First-principles data

According to r²SCAN+rVV10, C6H18AsCl2NSi2 (space group P-1) has a volume per atom of 11.1 Å^3/atom. Measurements on it find a volume of 11.81 Å³/atom (173 K, diffraction).
At the r2SCAN meta-GGA level, Mn4Ge7 (space group P-4c2) shows a volume per atom of 14.8 Å^3/atom.
At the r2SCAN meta-GGA level, LaPdAuGa2 intermetallic (space group P4/nmm) shows a volume per atom of 20.2 Å^3/atom.
According to r2SCAN meta-GGA, Ti2PtGe2 (space group C2/m) has a volume per atom of 16.2 Å^3/atom.
According to PET-OMat-S+D3(BJ) (machine-learned potential), ordered Ga0.75Al0.25As0.75Sb0.25 (space group R3m) (-1.2% equibiaxial strain in (0001)) has a volume per atom of 23.9 Å^3/atom.
At the r2SCAN meta-GGA level, CoRhPt4 (space group Cmme) (2 + 2 superlattice) shows a volume per atom of 14.5 Å^3/atom.
At the r2SCAN meta-GGA level, CdMoN2 (cadmium molybdenum nitride) (space group P63/mmc) shows a volume per atom of 11.2 Å^3/atom.
At the r2SCAN meta-GGA level, ordered Ga0.5Al1.5S3 (space group Pc) shows a volume per atom of 21.9 Å^3/atom.
According to r2SCAN meta-GGA, silver(III) oxide (Ag2O3) (space group Fdd2) (+1% equibiaxial strain in (100)) has a volume per atom of 12.6 Å^3/atom. Experiment gives unstrained Ag2O3 (Fdd2) a volume of 12.36 Å³/atom (diffraction).
At the r2SCAN meta-GGA level, cubic aluminum antimonide (-1.5% equibiaxial strain in (110)) shows a volume per atom of 28.9 Å^3/atom. Experimentally, unstrained AlSb (F-43m) has a volume of 28.86 Å³/atom (diffraction).
At the r2SCAN meta-GGA level, Ba3Eu2Si2N6 (space group C2/c) shows a volume per atom of 17.8 Å^3/atom.
According to CHGNet 0.3.0 (machine-learned potential), NiPt intermetallic (space group Pmma) (pressurized to 6 GPa) has a volume per atom of 13.0 Å^3/atom.